First-principles data

Tb2CrN4 [P21/m] was studied in HSE06 (remark: 4f levels left out), where its calculated band gap equals 2.20 eV.
tetragonal bismuthyl iodide [P4/nmm] (at the r2SCAN+rVV10 geometry) was studied in r2SCAN0, where its calculated band gap equals 3.22 eV. As measured, it has a band gap of 1.74 eV (matlockite, indirect).
Within HSE06, PdAuSnSb [P3m1] is found to have a calculated band gap of 0.00 eV.
FeIrTe4 [P21/c] was studied in HSE06, where its calculated band gap equals 0.00 eV.
Within r2SCAN+D3(BJ), SrPtI6 [R-3m] is found to have a calculated band gap of 0.47 eV.
baddeleyite-type niobium(V) oxynitride was studied in HSE06, where its calculated band gap equals 2.82 eV. Experimentally, NbON (P21/c) has a band gap of 2.1 eV (film).
Within LDA, CaAg2In [Fm-3m] (3 GPa) is found to have a calculated band gap of 0.00 eV.
Ca4NiSe5 [R-3m] was studied in HSE06, where its calculated band gap equals 2.22 eV.
Within HSE06+D3(BJ), Sn2HfS2Se4 [P3m1] is found to have a calculated band gap of 1.18 eV.
Within r2SCAN+rVV10, alpha-CdSO4 [Pmn21] is found to have a calculated band gap of 3.92 eV.
M'-europium tantalate was studied in HSE06, where its calculated band gap equals 3.50 eV.
Within evGW0@r2SCAN, alpha-YSF [P4/nmm] is found to have a calculated band gap of 3.00 eV.
carbon diselenide (CSe2) [P42/mnm] (pressure: 3 GPa, input structure: P42/mnm) was studied in DD-RSH-CAM, where its calculated band gap equals 2.60 eV.
C10H11Cl4GaN2 [Cmc21] was studied in HSE06, where its calculated band gap equals 4.63 eV.
Within HSE06, CaScAlSiO6 [P21/c] is found to have a calculated band gap of 6.95 eV.
MgAlAsSe [Pmn21] was studied in HSE06, where its calculated band gap equals 2.47 eV.